Rh(111)/LiNbO3(11−20) | r²SCAN+rVV10 (remark: this method failed a lab check: a work of adhesion's change between two substrates) | work of separation 1.27 J/m² | work of adhesion (at most twice the metal's surface energy) 1.27 J/m² | contact angle 122 degrees
AmLaLiO6Sb (space group P-1) | r²SCAN | hole mass (at 4° from the normal to the ab plane) 8.8 m_e | hole mass (at 5° from a) 30 m_e
ordered Mg0.2Cd0.6Hg0.2Se0.2Te0.8 (space group Cm) | GGA-PBEsol | energy of formation -0.44 eV/atom
CrB-type SiY, He interstitial | r²SCAN | binding energy of one added He atom -1.79 eV | volume that one added He atom takes up 4.5 Å³ | change of the cell's net moment with one He atom added 0.00 μB
Ba5N6Si2 (space group C2/c) | r²SCAN | electron density of states mass 0.59 m_e | effective density of conduction states at 300 K 1.1e+19 per cm³ | distance to the next conduction band 0.31 eV | hole mass 2.2 m_e | hole density of states mass 3.8 m_e | effective density of valence states at 300 K 1.9e+20 per cm³
AgCuO2 (space group C2/m), hole-type charge carriers | HSE06 + spin-orbit coupling | Seebeck coefficient at 900 K (doping 1e+18 per cm³) -26 μV/K | Seebeck coefficient at 900 K (doping 1e+19 per cm³) 357 μV/K | Seebeck coefficient at 900 K (doping 1e+20 per cm³) 410 μV/K | Seebeck coefficient at 900 K (doping 1e+21 per cm³) 219 μV/K
SrPtSb2 (space group P21/m) | r²SCAN+rVV10 | mean Bader basin volume (Sr) 20.3 Å³ | mean Bader basin volume (Pt) 26.2 Å³ | mean Bader basin volume (Sb) 29.8 Å³
AlB6O18ScSr6 (space group R-3), Mg on the Sc site | r²SCAN with HSE06 band edges (remark: further charges may be stable) | emission width at 300 K (electron capture at charge 0) 0.81 eV
C2N7PtSr6 (space group P2_12_12) | r²SCAN | net moment 0.00 μB/atom
MgIn6Ga2 (space group Immm) | r²SCAN | mean Bader basin volume (Mg) 9.9 Å³ | mean Bader basin volume (In) 27.6 Å³ | mean Bader basin volume (Ga) 21.6 Å³
Ag2HgS3SeSi (space group Cm) | r²SCAN | highest phonon frequency 522 cm-1 | highest longitudinal phonon frequency at gamma 522 cm-1 | mean phonon frequency 183 cm-1 | Debye temperature of the mean phonon frequency 351 K | widest phonon gap 91 cm-1 | zero point energy 34.0 meV/atom
FeGa3Ge2Sc3 (space group P-62m) | r²SCAN | bulk modulus 99 GPa
MgAg2MnO4 (space group P2/m), -0.75% biaxial strain in the (001) plane | MACE-MPA-0 (machine-learned potential) | volume 12.3 Å³/atom
CuH3Na2 (space group Cmce), Mg on the Cu site, in equilibrium with the host's decomposition products | r²SCAN with HSE06 band edges | formation energy with Fermi level at valence band top (charge +1) -0.72 eV | formation energy with Fermi level at valence band top (charge 0) 1.93 eV | formation energy with Fermi level at valence band top (charge -1) 4.59 eV
Nb12Bi3Sb (space group Pmmm) | r²SCAN | bulk modulus 171 GPa
AlFe (space group R-3m) | r²SCAN (remark: metallic, and in good metals electrons carry most of the heat) | bulk over shear modulus 1.99 | longitudinal sound speed 6.55 km/s | transverse sound speed 3.59 km/s | mean sound speed 4.00 km/s | Debye temperature 505 K | minimum lattice thermal conductivity 1.4 W/(m K)
wurtzite TeZn (space group P6_3mc) | optB88-vdW | volume 30.0 Å³/atom; vs measured: volume 27.59 Å³/atom (diffraction)
GdNiSb2(100) surface (space group P4/nmm), top layer GdNiSb2, then GdNiSb2 | r²SCAN | moment within spheres of topmost atoms (Gd) 7.07 μB
Gd2Co7B3 (space group P6/mmm) | r²SCAN | energy above hull 38 meV/atom | cohesive energy 5.26 eV/atom | density 9.04 g/cm³
AgAuF2 (space group R-3m) | r²SCAN | electrons per atom (filled shells, Ag 4d) 9.9 | band centre from the Fermi level (filled shells, Ag 4d) -2.57 eV | electrons per atom (filled shells, Au 5d) 9.5 | band centre from the Fermi level (filled shells, Au 5d) -2.80 eV | electrons per atom (filled shells, F 2p) 5.6 | band centre from the Fermi level (filled shells, F 2p) -5.14 eV
K2SbTe4Y (space group P2/m), neutral Y vacancy, 32-atom supercell | r²SCAN | mean outward shift of the defect site's first shell of neighbours 0.049 Å | largest shift of a host atom 0.181 Å
ordered Mg0.5Cd0.5O (space group Cm) | HSE | theoretical band gap 2.42 eV
NO2ScZr (space group I2_12_12_1) | TM | hole mass (harmonic mean over directions) 1.004 m_e
Ag5Mg6Pt (space group Cmmm) | r²SCAN | unscreened plasma energy of free electrons 7.44 eV | least unscreened plasma energy over polarisations 7.25 eV | lowest plasmon 8.08 eV | plasmonic quality −ε1/ε2 at 633 nm 1.1 | sunlight absorbed by an opaque piece 18 % | daylight through a 10 nm film 27 %